| compound | symmetry | theory | cell volume per atom [Å³ per atom] | observed |
|---|---|---|---|---|
| alpha-BiB3O6 | C2 | LAK | 11.5 | volume = 11.13 Å³/atom (diffraction) |
| Ba3Mn2S6 (barium manganese sulfide) | I4/mmm, #139 | r²SCAN+rVV10 | 25.1 | - |